Computed values

Within r²SCAN, rock-salt magnesium telluride (elements: metals) (remark: another defect is cheaper) is found to have an energy of the cheapest swap of two unlike atoms of 7.35 eV.

BaBOF3 (P2_1/c) (at 300 K) was studied in r²SCAN, where its lattice thermal conductivity equals 2.0 W/(m K), its isotopically pure lattice thermal conductivity equals 2.1 W/(m K), its lattice thermal conductivity in 100 nm grains equals 1.8 W/(m K), its lattice thermal diffusivity equals 0.89 mm²/s, its isochoric heat capacity equals 2.30 MJ/(m³ K) and its heat capacity weighted anharmonic linewidth percent of frequency equals 3.0.

Within r²SCAN+rVV10, Ga2Te2Se (Cc) is found to have a vibrational free energy (50 K) of 24 meV/atom, a vibrational free energy (100 K) of 18 meV/atom, a vibrational free energy (200 K) of -8 meV/atom, a vibrational free energy (298 K) of -45 meV/atom, a vibrational free energy (600 K) of -201 meV/atom and a vibrational free energy (1000 K) of -468 meV/atom.

Zr2VAg (P4/mmm) was studied in r²SCAN, where its reflectance (450 nm) equals 50 %, its reflectance (550 nm) equals 50 %, its reflectance (633 nm) equals 55 % and its reflectance (650 nm) equals 56 %.

Within r²SCAN with HSE06 band edges, potassium replacing barium (K_Ba) in Ba3NF3 (P2_1/m) (site 2e at 0.22 0.25 0.92, in equilibrium with the phases into which the crystal would decompose) (remark: further charges may be stable) is found to have a formation energy with Fermi level in mid gap of 0.89 eV.

Within r²SCAN, Zn2In2As2SeS (Pm) (2 + 2 superlattice) is found to have a formation energy of -0.57 eV/atom.

Sr2BeO3 (Cmce) was studied in r²SCAN, where its calculated band gap equals 4.50 eV.

chromium(III) bromide (P6_3/mcm) was studied in r²SCAN+U+rVV10, where its bulk modulus equals 15 GPa. Measurements on CrBr3 (rhombohedral layered, ambient-pressure phase, R-3) find a bulk modulus of 23 GPa (300 K, high-pressure X-ray powder diffraction).

Within HSE, CoGeOS (P21/m) is found to have a calculated band gap of 0.94 eV.

Within PET-MAD-S 1.6 (machine-learned potential), FrRb2Ag3P2 (R-3m) is found to have a lowest optical phonon at the zone centre (negative if imaginary) of 40.32 cm⁻¹.

Within r²SCAN, WCr(001) (Imma) (17.0 Å film) is found to have a density of states within about 0.2 eV of the Fermi level of 0.630 states/eV per atom.

Within r²SCAN+rVV10, a-Si0.9N0.1 (ρ = 2.432 g/cm³) (remark: a learned potential made the glass) is found to have a Cahill-Pohl minimum thermal conductivity at 300 K of 1.1 W/(m K), a Cahill-Pohl minimum thermal conductivity at high temperature of 1.4 W/(m K), a longitudinal speed of sound of 7.86 km/s and a transverse speed of sound of 4.50 km/s.

Within r²SCAN, CoPt2 (I4/mmm) is found to have a net magnetic moment of 0.92 μB/atom.

LiCu3TiS4 (P-43m) was studied in r²SCANh, where its formation energy equals -1.02 eV/atom.

Within derived from the RPA on formation and cohesion (on r²SCAN's orbitals), LiPbF5 (C2/c) is found to have a formation energy per F atom by the RPA of -3.17 eV.

Ca5SnTe6 (C2/m) was studied in r²SCAN+rVV10, where its hole mass (at 15° from the normal to the bc plane) equals 0.96 m_e, its hole mass (along b) equals 1.8 m_e and its hole mass (at 15° from c) equals 2.4 m_e.

Sc6Mg2ON (Fm-3m) was studied in r²SCAN, where its field gradient Vzz (Sc) equals -3.19 ×10²¹ V/m², its field gradient's asymmetry (Sc) equals 0.00, its quadrupole coupling size (Sc) equals 17.0 MHz, its highest NQR line (Sc) equals 3.64 MHz, its field gradient Vzz (Mg) equals 0.00 ×10²¹ V/m² and its field gradient Vzz (O) equals 0.00 ×10²¹ V/m².

Within r²SCAN+rVV10, hexagonal AuSn(0001) on a rhombohedral CaUO4(01-12) substrate is found to have a shortest distance across of 2.09 Å and an interface dipole of -0.16 eV.

CdSc2S4 (Fd-3m) (on the r2SCAN structure) was studied in G0W0@PBE, where its calculated band gap equals 2.28 eV. Measurements on it find an optical gap of 2.3 eV (spinel, optical absorption).

A two-dimensional (2D) nanosheet of SnAt2 (P6_3mc) (1 layer) was studied in GGA-PBEsol, where its mean electron effective mass equals 0.18 m_e.

Te vacancy in Te2SO7 (Pmn21) was studied in r²SCAN+rVV10 with HSE06 band edges (remark: further charges may be stable; The perfect crystal gains by a distortion that a defect or a carrier set off in another calculation, so it is probably unstable at 0 K, and these numbers are for the undistorted form), where its unpaired electrons (charge 0) equals 2, its unpaired electrons (charge -3) equals 1 and its unpaired electrons (charge -4) equals 0.00.

Within LDA, Li2BeSiTe4 (I-4) is found to have a mean electron effective mass of 0.59 m_e.

Electron transport in luzonite (Cu3AsS4) was studied in r²SCAN + spin-orbit coupling (remark: The undoped crystal's own electrons and holes change the coefficient by 10 μV/K or more up to 10¹⁹ per cm³ at 300 K, up to 10²⁰ at 600 K and up to 10²⁰ at 900 K, and the second set's often at heavier doping and lower temperature too. Those values, of which some even have their sign reversed, hang on the overlap, and on giving electrons and holes the same relaxation time. r2SCAN can close a real gap. HSE06 gives these bands a gap of 0.72 eV), where its Seebeck coefficient at 300 K (doping 1e+18 per cm³) equals 15 μV/K, its Seebeck coefficient at 300 K (doping 1e+19 per cm³) equals -21 μV/K, its Seebeck coefficient at 300 K (doping 1e+20 per cm³) equals -90 μV/K and its Seebeck coefficient at 300 K (doping 1e+21 per cm³) equals -30 μV/K.

Oxygen replacing nitrogen (O_N) (site 3 of 3) in Ga4Al2N5P (R3) (1 in 10) was studied in r²SCAN, where its lattice constant a equals 5.633 Å, its lattice constant c equals 16.20 Å, its mean distance from the doped site to its 4 nearest neighbours equals 2.037 Å and its change in volume per atom equals 0.345 %.

AgScSnO4 (I-4) was studied in GGA-PBEsol, where its volume equals 17.5 Å³/atom.

Within r²SCAN, CaPdAgZn (R3m) is found to have a calculated band gap of 0.00 eV.

HfPd4In3 (I4/mmm) was studied in r²SCAN, where its resistivity times mean free path along worst axis equals 53.1 ×10⁻¹⁶ Ω m².

Within r²SCAN, Zr3NiPtAuZn3 (P-6) is found to have an interband ε2 (0.5 eV) of 83, an interband ε2 (0.75 eV) of 29, an interband ε2 (1 eV) of 25, an interband ε2 (1.25 eV) of 20, an interband ε2 (1.5 eV) of 24 and an interband ε2 (2 eV) of 30.

Within GGA-PBEsol, the (11-20) surface of SrMgAuAg (R3m) (9.4 Å film) is found to have a calculated band gap of 0.00 eV.

Within r²SCAN, CuRu2(P2O7)2 (P-1) is found to have a bulk modulus of 77 GPa.

TiZn3 (P6_3/mmc) was studied in r²SCAN, where its quadrupole coupling size (Zn) equals 12.1 MHz and its highest NQR line (Zn) equals 3.47 MHz.

Ag3SbO4 (P4_122) was studied in r²SCAN + spin-orbit coupling (remark: The undoped crystal's own electrons and holes change the coefficient by 10 μV/K or more up to 10¹⁹ per cm³ at 300 K, up to 10²⁰ at 600 K and up to 10²¹ at 900 K, and the second set's often at heavier doping and lower temperature too. Those values, of which some even have their sign reversed, hang on the gap, and on giving electrons and holes the same relaxation time. r2SCAN usually makes a gap too narrow. HSE06 gives these bands a gap of 1.04 eV), where its undoped conductivity over relaxation time (300 K) equals 0.031 ×10¹⁸ per Ω m s, its undoped conductivity over relaxation time (600 K) equals 0.80 ×10¹⁸ per Ω m s and its undoped conductivity over relaxation time (900 K) equals 2.8 ×10¹⁸ per Ω m s.